Simulation summary

r²SCAN gives V2FeGa (space group F-43m) a net moment of 0.74 μB/atom.
r²SCAN+U gives monoclinic TlPu<sub>2</sub>F<sub>8</sub> (space group C2/m, #12) a magnetisation of 0.61 T and a spin polarisation at Fermi level of 100 %.
DD-RSH-CAM gives a Nb-on-Zr substitution in rhombohedral BaZrO<sub>3</sub> (space group R-3c, #167) a transition level above valence band (+1/0) of 4.46 eV, a transition level below conduction band (+1/0) of 1.37 eV, a transition level above valence band (0/-1) of 5.03 eV, a transition level below conduction band (0/-1) of 0.80 eV, a transition level above valence band (-1/-2) of 5.50 eV and a transition level below conduction band (-1/-2) of 0.33 eV.
r²SCAN gives a (10-2)-oriented surface of monoclinic Ga<sub>4</sub>As<sub>2</sub>O<sub>9</sub> (space group P2/m, #10) (remark: perhaps lowered by a distortion) a surface energy of 1.08 J/m2.
r²SCAN gives monoclinic Ba<sub>2</sub>Ca<sub>6</sub>Mg (space group C2/m, #12) a mean Bader charge (Ba) of 0.62 e, a mean Bader charge (Ca) of 0.05 e and a mean Bader charge (Mg) of -1.52 e.
r²SCAN gives monoclinic YSc<sub>3</sub>Se<sub>2</sub> (space group C2/m, #12) a nearest neighbours (Sc–Se) of 2.70 Å and a nearest neighbours (Y–Se) of 2.86 Å.
r²SCAN+rVV10 and r²SCAN predicts that orthorhombic AlSbSe<sub>3</sub> (space group Cmc2<sub>1</sub>, #36) has a strongest Raman line of 194 cm-1, a strongest Raman line percent of area of 34, a strongest Raman line efficiency of 5000 ×10⁻⁹ per cm per sr, a total Raman efficiency of 15000 ×10⁻⁹ per cm per sr and a mean electronic permittivity of 8.30.
HSE predicts that NaSr3RuO6 (space group R-3c) has an electronic permittivity of 4.16, a refractive index of 2.04, a birefringence of 0.056, a reflectance below the gap of 0.117 and an electronic polarisability of 18.9 Å³ per formula unit.
r²SCAN+rVV10 gives C16H10BrF3N2O (space group P-1) a calculated band gap of 3.28 eV.
r²SCAN+rVV10 gives a film of Re(0001) on NiSi(111) a work of separation of 4.80 J/m², a shortest distance across of 2.37 Å and a contact potential of 0.0998 eV.
GGA-PBEsol predicts that monoclinic LiO (space group C2/m, #12) (at 3 GPa) (remark: without LO-TO splitting) has a top optical phonon of 895 cm-1. In experiments on LiO (P63/mmc) at ambient pressure, the highest zone-centre phonon is 788 cm⁻¹ (powder, Raman).
r²SCAN predicts that monoclinic MgNb<sub>3</sub>O<sub>8</sub> (space group Cm, #8) has a percent change of axes for 1 percent of volume (a) of 0.72, a percent change of axes for 1 percent of volume (b) of 0.03 and a percent change of axes for 1 percent of volume (c) of 0.27.
r²SCAN with HSE06 band edges predicts that a P monovacancy in monoclinic Ba<sub>3</sub>Si<sub>4</sub>P<sub>6</sub> (space group P2<sub>1</sub>/m, #11) (site 4f at 0.29 0.0 0.18) has a transition level above valence band (+1/0) of 1.07 eV and a transition level below conduction band (+1/0) of 0.01 eV.
r²SCAN+rVV10 shifted to the HSE06 gap gives monoclinic Na<sub>2</sub>CaCeSe<sub>4</sub> (space group P2/m, #10) a refractive index at long wavelengths of 2.41, an electronic permittivity of 5.80, a refractive index at 589 nm of 2.83, a birefringence at long wavelengths of 0.219, a birefringence at 589 nm of 0.414 and an onset of direct absorption at 1 per μm of 2.14 eV.
r²SCAN shifted to the HSE06 gap+SOC gives monoclinic PoBr (space group C2/m, #12) a calculated onset above band gap of 0.19 eV, an onset of direct absorption at 10 per μm of 1.32 eV, a direct absorption at 589 nm of 29 per μm and an efficiency of an ideal solar cell 0.5 μm thick by direct absorption of 23.9 %.
r²SCAN gives tetragonal Sr<sub>2</sub>YPd<sub>4</sub>Ga<sub>3</sub> (space group P-4m2, #115) a reflectance (450 nm) of 47 %, a reflectance (550 nm) of 56 %, a reflectance (633 nm) of 59 % and a reflectance (650 nm) of 61 %.
HSE gives hexagonal TiRu<sub>2</sub> (space group P-6m2, #187) a density of states within about 0.2 eV of the Fermi level of 0.714 states/eV per atom.
r²SCAN+U gives monoclinic ZnNi<sub>3</sub>(P<sub>2</sub>O<sub>7</sub>)<sub>2</sub> (space group P2<sub>1</sub>/c, #14) an electrons per atom (filled shells, O 2p) of 5.1 and a band centre from the valence band top (filled shells, O 2p) of -3.29 eV.
r²SCAN predicts that CrPt12Al3 (space group P4/mmm) has a states at Fermi level with spin-orbit coupling of 0.82 per eV per atom and a cohesive energy with spin-orbit coupling of 5.35 eV/atom.
r²SCAN gives tetragonal PtCu<sub>2</sub>Al (space group P4/mmm, #123) a density of states within about 0.2 eV of the Fermi level of 0.378 states/eV per atom, a mean Fermi velocity of 6.835 10⁵ m/s, a shear modulus (Hill average) of 63.18 GPa, a Young's modulus (Hill average) of 169.9 GPa, an elastic constant C11 of 236.4 GPa and an elastic constant C12 of 183.1 GPa.
r²SCAN predicts that rhombohedral Cr<sub>2</sub>PdC (space group R3m, #160) has a reflectance (450 nm) of 50 %, a reflectance (550 nm) of 51 %, a reflectance (633 nm) of 56 % and a reflectance (650 nm) of 58 %.
r²SCAN gives tetragonal HfGa<sub>2</sub> (space group I4<sub>1</sub>/amd, #141) a plasma energy (a) of 4.5 eV and a plasma energy (c) of 3.5 eV.
r²SCAN predicts that trigonal VHfTaC<sub>3</sub> (space group P-3m1, #164) has a volume of 10.8 Å³/atom.
GGA-PBEsol predicts that monoclinic Au<sub>2</sub>ZnSiSe<sub>2</sub>Te<sub>2</sub> (space group C2, #5) has a mean distance from the Au site to its 4 nearest neighbours of 2.711 Å.
GGA-PBEsol predicts that P substituting for Se (4-fold site) in CuSe (space group Cmcm) (1 in 18) has a substitution energy of 0.50 eV.
r²SCAN predicts that YMgPd2 (space group P4/mmm) has a field gradient Vzz (Pd) of -1.38 ×10²¹ V/m², a field gradient's asymmetry (Pd) of 0.00, a quadrupole coupling size (Pd) of 22.1 MHz and a highest NQR line (Pd) of 6.63 MHz.
r²SCAN predicts that hexagonal Sc<sub>2</sub>Ir<sub>12</sub>P<sub>7</sub> (space group P-6, #174) has a plasma frequency of 2.08 eV, a rms Fermi velocity of 2.36 ×10⁵ m/s, a resistivity times mean free path of 30.7 ×10⁻¹⁶ Ω m², a lowest plasma frequency of 1.74 eV, a highest plasma frequency of 2.64 eV and a resistivity times mean free path along best axis of 18.1 ×10⁻¹⁶ Ω m².
r²SCAN+rVV10 gives a film of YMg(100) on Ga<sub>2</sub>AsP(100) [zincblende (110)], lattice match 3 a shortest distance across of 2.63 Å and an interface dipole of -1.65 eV.
OFR2 predicts that tetragonal Cu<sub>2</sub>HgSiSe<sub>4</sub> (space group I-42m, #121) has a volume of 22.2 Å³/atom.
r²SCAN+U predicts that RbCe(SO4)2·H2O (space group P21/c) has a site moments (Ce) of 0.95 μB.
HSE predicts that orthorhombic Sr<sub>2</sub>CaAlO<sub>4</sub>F (space group Fmmm, #69) has an electronic permittivity of 3.10, a refractive index of 1.76, a birefringence of 0.008, a reflectance below the gap of 0.076 and an electronic polarisability of 11.9 Å³ per formula unit.
r²SCAN+rVV10 gives a Hg-on-Ga substitution (site 2 of 2) in tetragonal VGa<sub>3</sub> (space group I4/mmm, #139) (1 in 27) a density of states within about 0.4 eV of the Fermi level of 0.277 states/eV per atom.